Simulation summary

Calculations on hole transport in rhombohedral Ba$_{2}$NCl (R$\bar{3}$m) with HSE06 with spin–orbit coupling yield an absolute Seebeck coefficient S(T = 600 K) at doping level N = 1e+18 cm⁻³ of 782 μV/K, an absolute Seebeck coefficient S(T = 600 K) at doping level N = 1e+19 cm⁻³ of 584 μV/K, an absolute Seebeck coefficient S(T = 600 K) at doping level N = 1e+20 cm⁻³ of 386 μV/K and an absolute Seebeck coefficient S(T = 600 K) at doping level N = 1e+21 cm⁻³ of 193 μV/K.
With r2SCAN meta-GGA, we obtain for the (010) surface of Ba3Ga4O9 (P-1) a surface energy of 0.9 J m⁻².
Calculations on orthorhombic WSeS (tungsten sulfide selenide) (Pnma) (temperature: 300) with r2SCAN+rVV10 yield a κ$_{L}$ along c at 300 K (r2SCAN-BTE) of 62.09 W/m·K.
With r2SCAN+rVV10, we obtain for orthorhombic LaBiSe$_{3}$ (Pnma) an unsigned quadrupole coupling constant (QCC) of Bi of 133 MHz and a highest Bi NQR frequency of 22.2 MHz.
Calculations on n-type carriers in rhombohedral LuBiO$_{2}$ (R$\bar{3}$m) with HSE06 with spin–orbit coupling yield an absolute Seebeck coefficient S(T = 300 K) at doping level N = 1e+18 cm⁻³ of 0 μV/K, an absolute Seebeck coefficient S(T = 300 K) at doping level N = 1e+19 cm⁻³ of 0 μV/K, an absolute Seebeck coefficient S(T = 300 K) at doping level N = 1e+20 cm⁻³ of -3 μV/K and an absolute Seebeck coefficient S(T = 300 K) at doping level N = 1e+21 cm⁻³ of -2 μV/K.
Calculations on P-3m1 La2O3(01-11) on P63mc AlN(11-20) with r2SCAN+rVV10 yield a work of separation of 2.39 J m⁻², a shortest interatomic distance across the interface of 1.83 Å and an interfacial dipole shift of -1.78 eV.
Calculations on monoclinic Sr$_{4}$BiBr$_{5}$ (C2/m) with MGGAC yield a hole eff. mass (directional harmonic avg.) of 0.649 m₀.
Calculations on tetragonal Li$_{2}$MgCdSb$_{2}$ (P$\bar{4}$m2) with DFT-LDA (remark: without LO-TO splitting) yield a top zone-centre optical mode of 333 cm^-1.
Calculations on Al1 Co1 Cu1 O4 (No. 91) (at 600 K) with r2SCAN+U yield a κ$_{lat}$ (a axis) of 12 W/m·K, a b-axis lattice thermal conductivity of 12 W/m·K and a c-axis lattice thermal conductivity of 13 W/m·K.
With MACE-MPA-0 (machine-learned potential), we obtain for trigonal CaTlO$_{6}$Br (P312) (remark: without LO-TO splitting) a top zone-centre optical mode of 559 cm^-1.
Calculations on orthorhombic perovskite bismuth indate (Pna2$_{1}$) with r2SCAN meta-GGA (remark: signs depend on the cell's orientation) yield a piezoelectric coefficient d$_{15}$ of 2.0 pC/N, a piezoelectric coefficient d$_{24}$ of -10.0 pC/N, a piezoelectric coefficient d$_{31}$ of -14.9 pC/N, a piezoelectric coefficient d$_{32}$ of -0.6 pC/N and a piezoelectric coefficient d$_{33}$ of 38.2 pC/N.
With HSE06 hybrid DFT, we obtain for trigonal MgLaNi$_{2}$Ga$_{2}$ (P$\bar{3}$m1) ((0001) biaxial strain, ε = +2.4%) a N(E) within ~0.2 eV of E$_{F}$ of 0.436 states/eV per atom.
Calculations on ScIn2VO6 (R3) with r2SCAN+U yield an electron effective mass of 0.52 m₀.
Calculations on triclinic C$_{6}$H$_{18}$MnN$_{4}$Se$_{3}$Sn (P$\bar{1}$) with HSE06 hybrid DFT yield a computed lowest direct bandgap of 2.52 eV and a computed band gap including spin-orbit coupling of 2.51 eV.
With r2SCAN with HSE06 band edges, we obtain for zinc incorporated on the magnesium sublattice (Zn$_{\mathrm{Mg}}$) in orthorhombic MgSeO$_{4}$ (magnesium selenate) (Pnma) (μ$_{i}$ fixed by the host's decomposition phases) a midgap formation energy of 0.27 eV.
With r2SCAN meta-GGA, we obtain for rhombohedral Li$_{4}$BaSb$_{2}$ (R$\bar{3}$m) an E$_{form}$ of -0.9 eV/atom.
In the lab, unstrained AuSn (P63/mmc) shows a volume of 22.35 Å³/atom (diffraction). Calculations on δ-AuSn (P6$_{3}$/mmc) (+1.5% strain applied along the [0001] axis) with PET-OMAD-S (machine-learned potential) yield a volume per atom of 23 Å^3/atom.
Calculations on tetragonal CdZnTe$_{2}$ (P$\bar{4}$m2) with r2SCAN+rVV10 yield a G-modulus of 18.1 GPa, a Young's modulus (Y) of 48.1 GPa, a ν of 0.33, a theoretical density of 5.76 g/cm^3, a bulk modulus (K) of 47.1 GPa and a universal anisotropy index (5G_V/G$_{R}$ + K$_{V}$/K$_{R}$ − 6) of 0.78.
Calculations on tetragonal CaNiRuAs$_{2}$ (I$\bar{4}$m2) with r2SCAN meta-GGA yield a per-atom electron population of the occupied Ni(3d) states of 8.9, a Ni 3d-band center vs. E$_{F}$ (occupied states) of -2.43 eV, a per-atom electron population of the occupied Ru(4d) states of 7.4, a Ru 4d-band center vs. E$_{F}$ (occupied states) of -3.03 eV, a per-atom electron population of the occupied As(4s) states of 1.7 and an As 4s-band center vs. E$_{F}$ (occupied states) of -12.12 eV.
Calculations on Al substituting for Si in YAu2Si2 (I4/mmm) (1 in 10) with PET-MAD-S 1.6 (machine-learned potential) yield a substitution energy of -0.4 eV.
With r2SCAN meta-GGA, we obtain for ZrRuTe (F-43m) (remark: without LO-TO splitting) a top zone-centre optical mode of 210 cm^-1.
With r2SCAN meta-GGA, we obtain for orthorhombic Pd$_{5}$Cu (Cmmm) an E$_{form}$ of 0.0 eV/atom.
Calculations on hexagonal Sc$_{6}$AuBi$_{2}$ (P$\bar{6}$2m) with r2SCAN meta-GGA yield a volume per atom of 24 Å^3/atom.
With r2SCAN with spin–orbit coupling, we obtain for n-type carriers in tetragonal Ca$_{3}$SnTe$_{4}$ (P4/mmm) (remark: The undoped crystal's own electrons and holes change the coefficient by 10 μV/K or more up to 10¹⁸ per cm³ at 900 K, and the second set's often at heavier doping and lower temperature too. Those values hang on the gap, and on giving electrons and holes the same relaxation time. r2SCAN usually makes a gap too narrow. HSE06 gives these bands a gap of 0.86 eV) a maximum PF/τ at 300 K of 15 ×10¹⁰ W/(m K² s), a maximum PF/τ at 600 K of 44 ×10¹⁰ W/(m K² s) and a maximum PF/τ at 900 K of 78 ×10¹⁰ W/(m K² s).